At the r²SCAN level, TaV2CN2 (Cm, monoclinic) (using the TaNb2CN2 cell parameters) shows a mean NN distance of 2.176 Å and an average nearest-neighbor distance at the 6-coordinate V site of 2.229 Å.
At the r²SCAN level, a (112)-oriented surface of TiRh4Ga3 (P4/mmm, tetragonal) (terminated by TiRh4Ga3 over TiRh4Ga3) shows a direction-averaged surface stress (tensile positive) of 3.8 N/m.
At the the study of adsorption in HSE06+D4 (starting from r2SCAN+rVV10's structures) level, a (001)-oriented surface of Sn3S4 (C2/m, monoclinic) shows an adsorption energy E_ads of CO calculated using HSE06 with the D4 dispersion correction of -0.21 eV.
According to r²SCAN, Li2LaNpF8 (I-4, tetragonal) has a formation energy relative to the convex hull of 49 meV/atom, a crystal binding energy relative to isolated atoms of 5.46 eV per atom, a calculated density of 5.53 g/cm^3 and an energy of formation including the spin-orbit interaction of -3.896 eV per atom.
At the N12 level, a (11-20)-oriented surface of Zn2In2O5 (R3m, rhombohedral) (5.2 Å thick) (remark: doubtful: it includes the strain energy of another functional's geometry) shows a surface energy of 0.93 J/m².
At the r²SCAN level, BaSrAuIn (Amm2, orthorhombic) shows a plasma frequency ω_p of 3.36 eV, a square root of the mean-square Fermi velocity of 4.58 ×10⁵ m/s, a product of electrical resistivity ρ and carrier mean free path λ of 21.3 ×10⁻¹⁶ Ω m², a lowest plasma frequency ω_p of 2.15 eV, a max. plasma freq. of 4.04 eV and a ρλ along the most favorable axis of 14.7 ×10⁻¹⁶ Ω m².
According to GGA-PBEsol, antiperovskite Sc3InB (Pm-3m, cubic) has a shear modulus G of 57 GPa and a modulus of elasticity of 140 GPa.
At the r²SCAN level, MgCdZnHgSe4 (Pmm2, orthorhombic) (SL with (m, n) = (1, 1)) shows an E_form of -0.81 eV per atom.
At the HSE level, the zirconium–tin complex (Zr_In–Sn_In) in c-indium oxide (remark: shallow levels aren't counted) shows an only stable defect charge of 2 e.
At the r²SCAN level, Sr2MgAu4In3 (P-4m2) shows a mean Sr Bader volume of 20.8 Å3, a mean Mg Bader volume of 8.0 Å3, a mean Au Bader volume of 32.5 Å3 and a mean In Bader volume of 23.1 Å3.
According to r²SCAN, Zr4C2NO (Cmmm) has a unit-cell edge length a of 6.593 Å, a b-axis lattice constant of 9.282 Å, a cell parameter along the c axis of 3.284 Å, a calculated density of 6.922 g/cm^3 and a mean NN distance of 2.297 Å.
According to MS-B86bl, silver fluoride (P63/mmc, hexagonal) ((0001) biaxial strain, ε = -1.2%) has an average volume per atom of 14.8 Å3/atom. Experimentally, unstrained AgF (Fm-3m) has a volume of 14.89 Å³/atom (diffraction).
At the r2SCAN+SOC level, Ge2TeS2 (Cc, monoclinic) shows a spin splitting ΔE_VB of 38 meV, a linear spin-splitting coefficient for holes of 0.35 eV Å, a spin-orbit-induced spin splitting in the conduction band of 100 meV and a linear spin-splitting coefficient of the conduction band of 0.52 eV Å.
At the HSE level, a tantalum-on-lithium antisite in Li5TaO5 (C2/m, monoclinic) (site multiplicity 4, Wyckoff letter i, coordinates 0.29, 0, 0.15) (remark: further charges may be stable) shows a (3+/4+) charge transition level above the VBM of 3.29 eV, a (3+/4+) charge transition level below the CBM of 2.07 eV, a (2+/3+) charge transition level above the VBM of 3.97 eV, a (2+/3+) charge transition level below the CBM of 1.39 eV, a (0/2+) charge transition level above the VBM of 4.27 eV and a (0/2+) charge transition level below the CBM of 1.10 eV.
According to r²SCAN, Mg6Zn2Al (Immm) has an optical dielectric constant (real part, 633 nm) of -32 and an imaginary part of the dielectric function at 633 nm of 19.
According to r²SCAN, NbVW4Mo2 (P-4m2, tetragonal) has an Im ε_inter at ħω = 3 eV of 21 and an Im ε_inter at ħω = 5 eV of 24.
According to PBEsol+DMFT, Pt2Co (I4/mmm, tetragonal) has a largest lasting magnetic moment of any d shell in the paramagnetic regime of 1.314 μB, a largest instantaneous d-shell moment m_inst of 1.797 μB and a quasiparticle mass enhancement 1/Z of 2.475.
At the r²SCAN level, W3Co20B6 (Fm-3m, cubic) shows a distance between the nearest cobalt and boron atoms of 2.08 Å and a distance between the nearest tungsten and cobalt atoms of 2.39 Å.
According to DFT-LDA, K2Cd2OSe2 (C2/m, monoclinic) (remark: without LO-TO splitting) has a highest Γ-point phonon frequency of 583 cm-1.
At the r2SCAN+SOC level, C10H11ClN2O2S (P-1, triclinic) shows a spin splitting ΔE_VB of 0.00 meV, a linear spin-splitting coefficient for holes of 0.00 eV Å, a spin-orbit-induced spin splitting in the conduction band of 0.00 meV and a linear spin-splitting coefficient of the conduction band of 0.00 eV Å.
At the r²SCAN level, ErPdAl (Pnma, orthorhombic) shows a distance between the nearest palladium and aluminum atoms of 2.58 Å and a distance between the nearest erbium and palladium atoms of 2.81 Å.
According to HSE06+SOC, CaSn4Te5 (Immm) has an intrinsic electrical conductivity in the a direction divided by the relaxation time at room temperature of 0.00042 ×10¹⁸ per Ω m s, an intrinsic electrical conductivity in the a direction divided by the relaxation time at 600 K of 0.069 ×10¹⁸ per Ω m s, an intrinsic electrical conductivity in the a direction divided by the relaxation time at 900 K of 0.56 ×10¹⁸ per Ω m s, a ratio of b-axis electrical conductivity to relaxation time at room temperature without doping of 0.00061 ×10¹⁸ per Ω m s, a ratio of b-axis electrical conductivity to relaxation time at 600 K without doping of 0.10 ×10¹⁸ per Ω m s and a ratio of b-axis electrical conductivity to relaxation time at 900 K without doping of 0.84 ×10¹⁸ per Ω m s.
According to GGA-PBEsol, Au3InBiSb (Amm2, orthorhombic) has a density of states N(E) averaged over approximately E_F ± 0.4 eV of 0.360 states/eV per atom and an alloy formation enthalpy from the Cmcm parent compounds Au3InBi2 and Au3InSb2 of 1.762 meV/atom.
At the r2SCAN+U level, CoV5O12 (P1, triclinic) shows an effective DOS N_v (T = 300 K) of 5.9e+19 cm⁻³, a valence-band separation E_v1 − E_v2 within the VBM spin channel of 0.20 eV and a depth of the opposite-spin valence-band top below the VBM of 1.99 eV.